{"formula": "Pt2CuCd", "sg": "P4/mmm", "case": "no spin", "xc": "DFT-r2SCAN", "volume [Å³ per atom]": 15.2}
{"formula": "CoSrP", "sg": "P63/mmc", "xc": "DFT-r2SCAN", "volume [Å³ per atom]": 20.7}
{"formula": "VCrCa2O6", "sg": "Ima2", "xc": "r2SCAN+U", "volume [Å³ per atom]": 11.2}
{"formula": "CoPd", "sg": "P-6m2", "xc": "DFT-PBEsol", "volume [Å³ per atom]": 12.8}
{"formula": "CoPaGeH2", "sg": "P-6m2", "xc": "r2SCAN+rVV10", "volume [Å³ per atom]": 11.7}
{"formula": "Rb5Te3", "sg": "I4/m", "xc": "r2SCAN+rVV10", "volume [Å³ per atom]": 41.7}
{"formula": "CeLi2N2", "sg": "P-3m1", "xc": "DFT-PBE", "volume [Å³ per atom]": 12.2}
{"formula": "AgCdSb", "sg": "F-43m", "xc": "PET-OMAD-S (machine-learned potential)", "volume [Å³ per atom]": 23.4}
{"formula": "Zn2NH2As", "sg": "Cmcm", "xc": "DFT-r2SCAN", "volume [Å³ per atom]": 13.8}
{"formula": "OsNaO3", "sg": "R-3", "xc": "DFT-r2SCAN", "volume [Å³ per atom]": 12.5}
{"formula": "MnPtO4", "sg": "I41md", "xc": "DFT-r2SCAN", "volume [Å³ per atom]": 10.0}
{"formula": "NbBeRbO4", "sg": "P63", "xc": "DFT-r2SCAN", "volume [Å³ per atom]": 16.3}
{"formula": "PtHfSi", "sg": "F-43m", "xc": "vdW-DF-C09", "volume [Å³ per atom]": 18.5, "expt.": "PtHfSi (Pnma): volume 15.91 Å³/atom (diffraction)"}
{"formula": "tetragonal CaC2", "case": "+1.5% [110] uniaxial strain", "xc": "PET-OMat-S (machine-learned potential)", "volume [Å³ per atom]": 16.3, "expt.": "unstrained CaC2 (P-1): volume 16.32 Å³/atom (diffraction)"}
{"formula": "AuPbF8", "sg": "P-1", "xc": "DFT-HSE06", "volume [Å³ per atom]": 16.6}
{"formula": "GaAl2P3", "sg": "I-4m2", "xc": "optB88-vdW", "volume [Å³ per atom]": 20.9}
{"formula": "ScBr3(ClO2)2", "sg": "C2", "xc": "DFT-r2SCAN", "volume [Å³ per atom]": 24.2}
{"formula": "PdBa", "sg": "Cmcm", "xc": "DFT-r2SCAN", "volume [Å³ per atom]": 30.6}
{"formula": "GaZn2AgSe4", "sg": "I-4", "xc": "DFT-r2SCAN", "volume [Å³ per atom]": 23.8}
{"formula": "Si4OCl4", "sg": "Amm2", "xc": "r2SCAN+D4", "volume [Å³ per atom]": 26.0}
{"formula": "matlockite-type PbFBr", "xc": "DFT-PBEsol", "volume [Å³ per atom]": 21.6, "expt.": "volume 22.10 Å³/atom (diffraction)"}
{"formula": "SnSi5", "sg": "I-4m2", "xc": "DFT (LDA)", "volume [Å³ per atom]": 21.9}
{"formula": "zinc-blende ZnS", "sg": "F-43m", "xc": "DFT-PBEsol", "volume [Å³ per atom]": 19.2, "expt.": "volume 19.78 Å³/atom (diffraction)"}
{"formula": "zinc blende SiC", "case": "-2% [001] uniaxial strain", "xc": "DFT (LDA)", "volume [Å³ per atom]": 10.0, "expt.": "unstrained SiC (F-43m): volume 10.35 Å³/atom (diffraction)"}
{"formula": "TlPd3H", "sg": "Pm-3m", "xc": "DFT-r2SCAN", "volume [Å³ per atom]": 13.7}
{"formula": "NO2", "sg": "Cm", "xc": "r2SCAN+D4", "volume [Å³ per atom]": 12.8, "expt.": "NO2 (P21/c): volume 13.54 Å³/atom (228 K, diffraction)"}
{"formula": "Hg2SbF7", "sg": "C2/m", "xc": "r2SCAN+D4", "volume [Å³ per atom]": 20.9}
{"formula": "ScSbSeTe2", "sg": "Imm2", "xc": "DFT-PBEsol", "volume [Å³ per atom]": 26.9}
{"formula": "molybdomenite (PbSeO3)", "xc": "vdW-DF3-opt2", "volume [Å³ per atom]": 15.9, "expt.": "volume 16.00 Å³/atom (diffraction)"}
{"formula": "VLi2Cl6", "sg": "P-31m", "xc": "DFT-r2SCAN", "volume [Å³ per atom]": 19.9}
{"formula": "Sb3AlP4", "sg": "P-4m2", "xc": "DFT-PBEsol", "volume [Å³ per atom]": 25.3}
{"formula": "AlZr3", "sg": "Pm-3m", "case": "at 4 GPa", "xc": "EAM (force field)", "volume [Å³ per atom]": 21.4, "expt.": "AlZr3 (Pm-3m) at ambient pressure: volume 21.18 Å³/atom (diffraction)"}